First-principles data

BaSnS2 (Pm)
functional: r2SCAN+rVV10
ratio of bulk modulus to shear modulus: 1.84
longitudinal wave velocity: 3.94 km/s
transverse sound velocity: 2.21 km/s
v$_m$: 2.46 km/s
Debye temperature θ$_D$: 242 K
κ$_{min}$: 0.51 W/(m K)
observed: BaSnS2 (monoclinic, P21/c): Debye temperature 198 K (powder, calorimetric, heat capacity)

TiAu$_2$ (I4/mmm)
functional: r2SCAN
average vacancy-set energy: 1.22 eV

CsK$_2$FeH$_6$ (I4/mmm)
functional: r2SCAN
energy above hull (E$_{hull}$): 33 meV per atom
energy of cohesion: 2.28 eV atom⁻¹
ρ: 2.97 g/cc

Li$_2$PdO$_3$ (C2/m)
functional: r2SCAN shifted to the HSE06 gap
refractive index at 589 nm normal to the ab plane: 2.46
n (E ∥ b, λ = 589 nm): 2.63
n$_a$(589 nm): 2.65

a-La$_{20}$Al$_{20}$O$_{60}$, H$_{\mathrm{O}}$ center
functional: HSE06
remark: this method missed its lab check; a learned potential made the glass; only 3 of 6 sites gave a value
1σ site-to-site variation in the vertical trap level above E$_V$, charge state change 0 to +1: 0.34 eV
1σ site-to-site variation in the vertical trap level above E$_V$, charge state change -1 to 0: 0.81 eV

Rb$_3$La$_2$NdS$_6$ (C2/m)
functional: r2SCAN+rVV10
remark: 4f levels left out
energy above hull (E$_{hull}$): 1 meV per atom
ρ: 4.03 g/cc

BaCu2SnGe (P4/nmm)
functional: r2SCAN
electric field gradient (EFG) V$_{zz}$ at barium nuclei: 3.59 ×10²¹ V/m²
quadrupole asymmetry parameter for barium: 0.00
Ba quadrupolar coupling constant C$_Q$ (absolute value): 20.5 MHz
frequency of the uppermost Ba NQR line: 10.2 MHz
electric field gradient (EFG) V$_{zz}$ at tin nuclei: -18.7 ×10²¹ V/m²
quadrupole asymmetry parameter for tin: 0.00

LaNiP (P63/mmc), (0001) surface, ending in half a plane of La over NiP
functional: r2SCAN
work function: 2.13 eV

PdHgF$_6$ (R$\bar{3}$)
functional: LDA+U
calculated energy gap: 1.66 eV

RbAgCrTe3 (P21/m)
functional: r2SCAN+rVV10
4p orbital population per Rb atom (occupied states): 6.0
centroid of the occupied Rb 4p PDOS (E$_F$ = 0): -11.47 eV
4d orbital population per Ag atom (occupied states): 9.9
centroid of the occupied Ag 4d PDOS (E$_F$ = 0): -4.31 eV
3d orbital population per Cr atom (occupied states): 4.9
centroid of the occupied Cr 3d PDOS (E$_F$ = 0): -1.89 eV

Sc3FeRh4 (P4/mmm)
functional: r2SCAN + spin-orbit coupling
MAE: -0.63 meV per magnetic atom

K2NiF4-type calcium orthogermanate (I4/mmm), hole transport
functional: HSE06 + spin-orbit coupling
thermopower S with 1e+18 carriers/cm³ at room temperature: 624 μV K⁻¹
thermopower S with 1e+19 carriers/cm³ at room temperature: 426 μV K⁻¹
thermopower S with 1e+20 carriers/cm³ at room temperature: 233 μV K⁻¹
thermopower S with 1e+21 carriers/cm³ at room temperature: 82 μV K⁻¹

SnTe$_3$ (P4/mmm)
functional: revTPSS
remark: doubtful
average DOS within approximately ±0.2 eV of the Fermi level: 0.515 states/eV per atom
mean magnitude of the group velocity on the Fermi surface: 9.424 10⁵ m/s

TiNBr (R-3m), +0.75% biaxial strain in the (0001) plane
functional: LDA
conduction-band effective mass: 1.36 mₑ

NbNiPt5 (P4/mmm)
functional: r2SCAN
magnon energy bandwidth: 159 meV

a-Sb$_{22}$Te$_{32}$Se$_{24}$S$_{22}$
functional: r2SCAN+rVV10
remark: a learned potential made the glass; this method failed its lab check; its conductivities tend to be low
Allen–Feldman thermal conductivity κ$_{AF}$ at room temperature: 0.152 W/(m K)
thermal diffusivity κ/(ρc) at room temperature: 0.119 mm²/s

Ce2Co4GeP3 (P-4m2)
functional: r2SCAN
ρλ figure of merit along the worst transport axis: 83.3 ×10⁻¹⁶ Ω m²
current spin polarisation P: 31 %

K2TcI4Cl2 (C2/m)
functional: r2SCAN+rVV10
average volume per atom: 34.0 Å^3/atom

C12H11N5O (P21)
functional: r2SCAN+rVV10 shifted to the HSE06 gap
lowest photon energy with direct absorption coefficient α$_{dir}$ ≥ 1 μm⁻¹: 3.40 eV
calculated absorption threshold measured from the band-gap energy: 0.02 eV
lowest photon energy with direct absorption coefficient α$_{dir}$ ≥ 10 μm⁻¹: 3.40 eV
linear absorption coefficient (direct transitions, 589 nm): 0.00 per μm
ideal solar cell efficiency η (thickness L = 0.5 μm, direct absorption): 1.7 %

RbRhTe$_2$ (P$\bar{3}$m1), at the lattice parameters of KRhTe$_2$
functional: HSE06
calculated E$_g$^dir: 1.595 eV

PbSn$_4$Te$_5$ (I4/m)
functional: PBEsol
average volume per atom: 31.6 Å^3/atom

In$_3$Ga$_3$Sn (R$\bar{3}$)
functional: r2SCAN
ρλ figure of merit along the worst transport axis: 16.6 ×10⁻¹⁶ Ω m²

CaCdSi$_2$O$_6$ (P$\bar{1}$)
functional: r2SCAN shifted to the HSE06 gap
long-wavelength refractive index: 1.67
electronic contribution to the dielectric constant: 2.79
index of refraction n for 589 nm light: 1.69
birefringence Δn at long wavelengths: 0.017
optical anisotropy Δn (589 nm): 0.019
constringence: 60

Co2Ni9Ir (P4/mmm)
functional: r2SCAN
ρλ figure of merit along the worst transport axis: 7.89 ×10⁻¹⁶ Ω m²
current spin polarisation P: 53 %

IrZn$_2$Sb (P$\bar{1}$)
functional: r2SCAN+rVV10
net magnetic moment μ: 0.00 Bohr magnetons per atom

AgCuAuI$_4$ (I$\bar{4}$)
functional: PBEsol+D3(BJ)
remark: doubtful: it includes the strain energy of another functional's geometry
E$_f$: -0.32 eV atom⁻¹

SrCu$_2$Au$_{10}$ (Fmmm)
functional: r2SCAN
bare Drude plasma energy: 5.11 eV
lowest bare plasma energy over all polarisations: 4.94 eV
localized surface plasmon resonance quality factor −ε$_1$/ε$_2$ at 633 nm: 1.0
solar absorptance α$_s$ (opaque): 30 %
T$_{vis}$ of a 10 nm film: 39 %
width of the energy range where the principal components of Re ε differ in sign: 0.00 eV

ScCuZn$_2$ (F$\bar{4}$3m)
functional: r2SCAN
shear elastic modulus: 42.9 GPa
elastic modulus: 113 GPa
Poisson's ratio: 0.32
ρ: 6.65 g/cc
bulk modulus −V(∂P/∂V): 103 GPa
Ranganathan–Ostoja-Starzewski anisotropy index: 1.5

PtCo$_2$ (Cmcm)
functional: PET-OMat-S (machine-learned potential)
remark: without LO-TO splitting
highest phonon wavenumber at q = 0 (without LO–TO splitting): 240 cm^-1

PrNiSb$_2$ (P4/nmm)
functional: r2SCAN
percent expansion of the a axis for 1% volume expansion: 0.29
percentage change in lattice constant c for a volume change of 1%: 0.42

IrAl2 (Fm-3m)
functional: LDA
average DOS within approximately ±0.2 eV of the Fermi level: 0.408 states/eV per atom
mean magnitude of the group velocity on the Fermi surface: 8.626 10⁵ m/s

Ba$_2$SrSb$_2$ (P$\bar{3}$m1), calculated at 300 K
functional: r2SCAN+rVV10
median mean free path of heat carriers: 16 nm
median v$_g$ (heat carriers): 1.7 km/s
median τ$_{ph}$ (heat carriers): 8.4 ps